Ba8Ni6N7 in C2/c was studied in r2SCAN, where its modulus of elasticity in shear equals 25.2 GPa, its Young's modulus E equals 66.4 GPa, its Poisson's coefficient ν equals 0.32, its ρ_calc equals 5.67 g/cm^3, its incompressibility K equals 59.5 GPa and its universal anisotropy index A^U equals 0.18. Within r2SCAN, Zn2MgCa2 in Immm is found to have a modulus of elasticity in shear of 17.7 GPa, a Young's modulus E of 45.9 GPa, a Poisson's coefficient ν of 0.29, a ρ_calc of 3.13 g/cm^3, an incompressibility K of 36.5 GPa and a universal anisotropy index A^U of 1.4. PdNi in C2/m was studied in r2SCAN, where its modulus of elasticity in shear equals 63.0 GPa, its Young's modulus E equals 170 GPa, its Poisson's coefficient ν equals 0.35, its ρ_calc equals 10.6 g/cm^3, its incompressibility K equals 189 GPa and its universal anisotropy index A^U equals 1.7. Within r2SCAN, Ga2Ag2TeS3 in C2 is found to have a modulus of elasticity in shear of 18 GPa and a Young's modulus E of 50 GPa. TaFe2 in P63/mmc was studied in r2SCAN, where its modulus of elasticity in shear equals 103 GPa and its Young's modulus E equals 264 GPa. When it is measured, the Young's modulus is 282 GPa (nanoindentation). Within r²SCAN+rVV10, C6H11ClNO2Rh in P-1 is found to have a modulus of elasticity in shear of 3.5 GPa, a Young's modulus E of 9.4 GPa, a Poisson's coefficient ν of 0.35, a ρ_calc of 1.94 g/cm^3, an incompressibility K of 10.0 GPa and a universal anisotropy index A^U of 8.3. Within r²SCAN+rVV10, In3AgP2Se2 in P-4m2 is found to have a modulus of elasticity in shear of 19.9 GPa, a Young's modulus E of 54.0 GPa, a Poisson's coefficient ν of 0.35, a ρ_calc of 5.26 g/cm^3, an incompressibility K of 61.4 GPa and a universal anisotropy index A^U of 0.59. Within r2SCAN, potassium magnesium trichloride in P4/mbm is found to have a modulus of elasticity in shear of 20.0 GPa, a Young's modulus E of 50.5 GPa, a Poisson's coefficient ν of 0.26, a ρ_calc of 2.33 g/cm^3, an incompressibility K of 35.2 GPa and a universal anisotropy index A^U of 0.10. Experimentally, KMgCl3 (phase not stated) has a density of 2.2 g/cm³. Bi2PtRh in P-3m1 was studied in r2SCAN, where its modulus of elasticity in shear equals 37.0 GPa, its Young's modulus E equals 101 GPa, its Poisson's coefficient ν equals 0.36, its ρ_calc equals 13.5 g/cm^3, its incompressibility K equals 120 GPa and its universal anisotropy index A^U equals 0.33. Within r2SCAN, AlNb4 in Fmmm is found to have a modulus of elasticity in shear of 58.2 GPa, a Young's modulus E of 156 GPa, a Poisson's coefficient ν of 0.34, a ρ_calc of 7.54 g/cm^3, an incompressibility K of 165 GPa and a universal anisotropy index A^U of 0.16. Within r2SCAN, Ni2YGe3 in I4/mmm is found to have a modulus of elasticity in shear of 61.3 GPa, a Young's modulus E of 158 GPa, a Poisson's coefficient ν of 0.28, a ρ_calc of 7.18 g/cm^3, an incompressibility K of 120 GPa and a universal anisotropy index A^U of 0.39. PtLa2O4 in Cmce was studied in r2SCAN, where its modulus of elasticity in shear equals 30 GPa and its Young's modulus E equals 85 GPa. Bi3AsSe3 in P21/m was studied in r²SCAN+rVV10, where its modulus of elasticity in shear equals 15.7 GPa, its Young's modulus E equals 40.1 GPa, its Poisson's coefficient ν equals 0.27, its ρ_calc equals 7.49 g/cm^3, its incompressibility K equals 27.6 GPa and its universal anisotropy index A^U equals 3.6. Mn16SiC4 in C2/m was studied in r2SCAN, where its modulus of elasticity in shear equals 86.2 GPa, its Young's modulus E equals 205 GPa, its Poisson's coefficient ν equals 0.19, its ρ_calc equals 6.66 g/cm^3, its incompressibility K equals 107 GPa and its universal anisotropy index A^U equals 0.33. CuAgO2 in I41/a was studied in r²SCAN+U, where its modulus of elasticity in shear equals 31 GPa and its Young's modulus E equals 84 GPa. TbSb2 in Cmce was studied in r²SCAN+rVV10, where its modulus of elasticity in shear equals 36.0 GPa, its Young's modulus E equals 91.5 GPa, its Poisson's coefficient ν equals 0.27, its ρ_calc equals 8.10 g/cm^3, its incompressibility K equals 65.7 GPa and its universal anisotropy index A^U equals 0.70. FeCuAg2F7 in C2/c was studied in r²SCAN+U, where its modulus of elasticity in shear equals 22.5 GPa, its Young's modulus E equals 61.1 GPa, its Poisson's coefficient ν equals 0.36, its ρ_calc equals 5.29 g/cm^3, its incompressibility K equals 68.6 GPa and its universal anisotropy index A^U equals 0.57. Within r2SCAN, Mg6GaO8 in Fm-3m is found to have a modulus of elasticity in shear of 97.3 GPa, a Young's modulus E of 239 GPa, a Poisson's coefficient ν of 0.23, a ρ_calc of 3.85 g/cm^3, an incompressibility K of 148 GPa and a universal anisotropy index A^U of 0.06. Al11O15N in P1 was studied in r²SCAN+rVV10, where its modulus of elasticity in shear equals 128 GPa and its Young's modulus E equals 323 GPa. Within r²SCAN+U, MoAgF6 in P-1 is found to have a modulus of elasticity in shear of 4.7 GPa, a Young's modulus E of 12.7 GPa, a Poisson's coefficient ν of 0.35, a ρ_calc of 4.26 g/cm^3, an incompressibility K of 13.5 GPa and a universal anisotropy index A^U of 6.8. Within r²SCAN+rVV10, Bi2SnBa7O2 in I4/mmm is found to have a modulus of elasticity in shear of 23.4 GPa, a Young's modulus E of 58.3 GPa, a Poisson's coefficient ν of 0.25, a ρ_calc of 6.07 g/cm^3, an incompressibility K of 38.2 GPa and a universal anisotropy index A^U of 0.07. V2MnGa in Immm was studied in r2SCAN, where its modulus of elasticity in shear equals 68.8 GPa, its Young's modulus E equals 169 GPa, its Poisson's coefficient ν equals 0.22, its ρ_calc equals 6.84 g/cm^3, its incompressibility K equals 101 GPa and its universal anisotropy index A^U equals 0.95. Within r²SCAN+rVV10, C11H14ClNO2 in P21 is found to have a modulus of elasticity in shear of 6.7 GPa, a Young's modulus E of 16.9 GPa, a Poisson's coefficient ν of 0.27, a ρ_calc of 1.42 g/cm^3, an incompressibility K of 11.9 GPa and a universal anisotropy index A^U of 0.60. Within r2SCAN, Zr6PdZn in I4/mmm is found to have a modulus of elasticity in shear of 44 GPa and a Young's modulus E of 117 GPa.